Compound, Space group, System, experimental value, Method, Remark, Result
Cu₀.₆₂Y₀.₃₈ glass, -, -, -, r²SCAN, a learned potential made the glass; not converged, absolute thermoelectric power at 300 K 3.1 μV/K
orthorhombic Sr₂MgUS₅, Cmc2₁, -, -, r²SCAN, -, energy above hull (E_hull) 40 meV per atom; E_coh 4.89 eV atom⁻¹; density 4.50 g/cc
LaCo8P5, Pmmn, -, -, r²SCAN, -, volume scaling exponent of the magnetic moment 2.48; bulk modulus under hydrostatic loading 183 GPa
monoclinic Na₂CdZrS₄, P2/m, -, -, r2SCAN + spin-orbit coupling, -, r2SCAN+SOC band gap 1.12 eV
hexagonal Ti₃Mo₃Ge₂Si, P-62m, -, -, GGA-PBEsol, -, volume per atom 15.1 Å^3/atom
InS, P-6m2, -, -, r2SCAN+D3(BJ), -, "lowest zone-center optical phonon frequency (negative if imaginary) 21.16 cm⁻¹; orientation-averaged phonon thermal conductivity at 300 K 10.99 W/m-K; κL (⊥ c, 300 K) 15.66 W/m-K; average κL at 300 K (isotopically pure) 11.08 W/m-K"
tetragonal K₃In₂Br₅, I4/mmm, -, -, HSEsol, -, calculated direct band gap 2.428 eV; hole effective mass mh* harmonically averaged over directions 0.443 m₀
orthorhombic YF₃, Pnma, "gallium interstitial migration, triply positive", -, r²SCAN, -, migration energy (Em) parallel to [0 1 0] 1.98 eV; upper limit on E_mig for 3D diffusion 2.30 eV
tetragonal Mn₂FeSn, P4/mmm, -, "Mn2FeSn (alloy, P63/mmc): saturation moment per atom = 1.045 μB (5 K, neutron powder diffraction)", r²SCAN, -, magnetic moment 0.00 Bohr magnetons per atom
R3m MoS2(0001) on I4/mmm Ca4Sb2O(001), -, -, -, r2SCAN+rVV10 with HSE06 band edges, -, valence band discontinuity ΔEv (positive if higher in MoS₂) -0.98 eV; conduction band discontinuity ΔEc (positive if higher in MoS₂) -0.94 eV
tetragonal Ag₄Sb, I4/m, -, -, r²SCAN, -, spectral width of the indefinite-permittivity range 0.00 eV; avg. Im ε_inter for λ from 800 to 2500 nm 40
C7H14MnO12, P-1, -, -, r2SCAN+U+rVV10, -, effective mass of electrons at an angle of 5° to the crystallographic a axis 7.8 m₀; me* at 9° from the ab-plane normal 40 m₀
monoclinic AlNbO₄(001) with an orthorhombic FeAl₆(001) overlayer, -, -, -, r2SCAN+rVV10, -, shortest nearest-neighbour distance across the interface 1.80 Å; interfacial dipole energy 0.93 eV
Cu3Au-type MnNi₃, -, -, "ordered moment = 3.2 μB (for Mn, ordered alloy)", PBEsol+SOC, -, D(E) averaged from about 0.4 eV below to about 0.4 eV above EF 1.147 states/eV per atom; largest single-site spin moment (m_max) 3.060 μB; maximum absolute site-resolved orbital moment m_orb 0.019 μB
monoclinic La₄FeCl₅, C2/m, -, -, r2SCAN+rVV10, -, bulk resistivity times mean free path along the axis where the product is largest 303 ×10⁻¹⁶ Ω m²; spin polarization of the current 10 %
Cs3Au3Bi2, R-3m, -, -, r2SCAN+rVV10, -, Au–Bi nearest-neighbor distance 2.74 Å; shortest Cs–Cs distance 3.63 Å; Cs–Au nearest-neighbor distance 3.82 Å
rhombohedral Cd₃ZnCl₈, R-3m, -, -, r2SCAN+rVV10, -, Vzz(Cd) 2.80 ×10²¹ V/m²; Cd quadrupolar asymmetry parameter ηQ 0.12; Vzz(Zn) 0.46 ×10²¹ V/m²; Zn quadrupolar asymmetry parameter ηQ 0.00; unsigned quadrupole coupling constant (QCC) of Zn 1.36 MHz; highest Zn NQR frequency 0.408 MHz
Zr5Mn7, P-1, -, -, r²SCAN, -, "plasma energy 1.35 eV; root-mean-square Fermi velocity 1.18 ×10⁵ m/s; interconnect figure of merit ρλ 34.2 ×10⁻¹⁶ Ω m²; ωp,min 1.27 eV; largest principal plasma frequency 1.40 eV; ρ × λ (best axis) 31.8 ×10⁻¹⁶ Ω m²"
tetragonal BaPd₂InGe, P4/nmm, -, -, r²SCAN, -, Re εr at 633 nm wavelength -6.9; ε2 at 633 nm 12
VPd5Te, P4/mmm, -, -, r²SCAN, -, E_form -0.27 eV atom⁻¹
orthorhombic B₃N₂P, Fmm2, -, -, SOGGA, doubtful: the gap is so narrow that the bands may be crossed or inverted, calculated Eg 0.13 eV
orthorhombic TiPd₂Pt₅, Pbam, -, -, r²SCAN, -, Vzz(Ti) -2.09 ×10²¹ V/m²; Ti quadrupolar asymmetry parameter ηQ 0.64; unsigned quadrupole coupling constant (QCC) of Ti 12.5 MHz; highest Ti NQR frequency 2.56 MHz; Vzz(Pd) -2.75 ×10²¹ V/m²; Pd quadrupolar asymmetry parameter ηQ 0.17
triclinic C₂₂H₁₈CuN₂O₁₈Yb₂, P-1, -, -, r2SCAN+rVV10, -, magnetic moment on the nitrogen atom -0.05 μB; magnetic moment on the ytterbium atom 0.92 μB; magnetic moment on the copper atom -0.64 μB
Ni2C, Pnnm, -, -, HSE, -, D(E) averaged from about 0.2 eV below to about 0.2 eV above EF 0.165 states/eV per atom
ordered ferroelectric HfZrO₄, -, "copper interstitial migration, doubly positive, unpaired electrons: 1", -, RPA+ on HSE06's orbitals, this method missed its lab check, energy barrier to migration along [1 0 0] 1.95 eV
Ga4Te3Se3, P1, at 6 GPa, -, GGA-PBEsol, -, lowest zone-center optical phonon frequency (negative if imaginary) 40.21 cm⁻¹
orthorhombic SrHfO₃(001)/orthorhombic BaMgF₄(010) heterostructure, -, -, -, r2SCAN+rVV10 with HSE06 band edges, -, valence band discontinuity ΔEv (positive if higher in SrHfO₃) 2.70 eV; conduction band discontinuity ΔEc (positive if higher in SrHfO₃) -1.02 eV
monoclinic C₂H₈CdI₂N₄Se₂, P2₁/c, -, -, r2SCAN+D3(BJ), -, volume per atom 16.2 Å^3/atom
V12GaSn3, Pmmm, -, -, r²SCAN, -, E_form -0.16 eV atom⁻¹
cubic Sr₄Cu, Pm-3m, -, -, r²SCAN, -, bulk elastic modulus 17 GPa
CsAs4F13, I-4, -, -, r²SCAN, -, heat capacity per unit mass at constant volume and 298 K 0.557 J/(g K)
tetragonal LiZnAlAs₂, P-4m2, -, -, HSEsol, -, εs 12.3